Simulation summary

## monoclinic ZrCr$_{2}$S$_{4}$ (#12)
r2SCAN results
isochoric heat capacity (50 K): 26.6 J/(mol K)
isochoric heat capacity (100 K): 83.3 J/(mol K)
isochoric heat capacity (200 K): 140.0 J/(mol K)
isochoric heat capacity (298 K): 157.5 J/(mol K)
isochoric heat capacity (600 K): 170.1 J/(mol K)
isochoric heat capacity (1000 K): 172.9 J/(mol K)

## C-type Lu$_{2}$Si$_{2}$O$_{7}$
r2SCAN results
mean linear thermal expansion coefficient at 300 K: 1.284 10⁻⁶/K
mean Grüneisen parameter at 300 K: 0.271
heat capacity at constant pressure at 300 K: 187.4 J/(mol K)
entropy at 298.15 K: 191.1 J/(mol K)
expt.: linear thermal expansion coefficient = 5.4 10⁻⁶/K (polycrystal, 295 to 1523 K, dilatometry up to 1250 °C)

## tetragonal Pt$_{6}$Sr$_{2}$BAs (#107)
r2SCAN results
energy above hull: 57 meV/atom
cohesive energy: 5.42 eV/atom
states at Fermi level: 0.17 per eV per atom
unenhanced Sommerfeld coefficient: 4.0 mJ/(mol K²)
density: 13.05 g/cm³
formation energy with spin-orbit coupling: -0.692 eV/atom

## scheelite VScO$_{4}$
PET-OMAD-S (machine-learned potential) results
lowest optical phonon at the zone centre (negative if imaginary): 177.8 cm⁻¹
mean linear thermal expansion coefficient at 300 K: 6.935 10⁻⁶/K
mean Grüneisen parameter at 300 K: 1.160
heat capacity at constant pressure at 300 K: 111.54 J/(mol K)
entropy at 298.15 K: 103.50 J/(mol K)
expt.: VScO4 (zircon, I41/amd): linear thermal expansion coefficient = 12.95 10⁻⁶/K (along c, 293 to 1473 K, high-temperature XRD)

## Ag2NOF7 (P1), element: O
a learned potential, harmonic, on a structure that the potential relaxed and DFT didn't results
ratio of the lowest phonon gap's upper edge to its lower (1 if there is no gap) by a learned potential: 1.37
zero-point energy by a learned potential: 60.8 meV per atom
vibrational entropy at 298 K by a learned potential: 300 J/(mol K)
mean frequency of O's vibrations by a learned potential: 497 cm⁻¹

## Na5PuO6 (C2/m)
r2SCAN results
isochoric heat capacity (50 K): 37 J/(mol K)
isochoric heat capacity (100 K): 110 J/(mol K)
isochoric heat capacity (200 K): 208 J/(mol K)
isochoric heat capacity (298 K): 248 J/(mol K)
isochoric heat capacity (600 K): 284 J/(mol K)
isochoric heat capacity (1000 K): 294 J/(mol K)

## Al-doped PdSn$_{2}$ (Al on 2/16 Sn sites)
r2SCAN results
volume change on forming from the elements: -5.98 %
heat of formation: -0.4397 eV/atom
energy above competing phases: 0.0306 eV/atom

## Ni
r2SCAN results
heat capacity at constant pressure at 300 K: 24.2 J/(mol K)
specific heat at 300 K: 0.412 J/(g K)
electrons part of heat capacity: 0.9 J/(mol K)
expt.: heat capacity = 25.8 J/(mol K) (300 K)

## spinel Ti$_{2}$CuS$_{4}$, element: Cu
r²SCAN, harmonic, at constant volume results
harmonic heat capacity at 298 K by r2SCAN: 156.1 J/(mol K)

## orthorhombic Sn$_{2}$Co$_{2}$Pd (#51)
PBEsol+DMFT results
electronic heat capacity coefficient γ: 16.600 mJ/(mol K²)

## cubic Rh$_{7}$Y$_{4}$Ge$_{6}$ (#229)
r²SCAN, harmonic results
ratio of the lowest phonon gap's upper edge to its lower (1 if there is no gap) by r2SCAN: 1
zero-point energy by r2SCAN: 30.4 meV per atom
vibrational entropy at 298 K by r2SCAN: 563 J/(mol K)

## Ca2Pd2Sn (Immm)
r2SCAN results
energy above hull: 6 meV/atom
cohesive energy: 3.94 eV/atom
states at Fermi level: 0.46 per eV per atom
unenhanced Sommerfeld coefficient: 5.35 mJ/(mol K²)
density: 5.98 g/cm³
formation energy with spin-orbit coupling: -0.807 eV/atom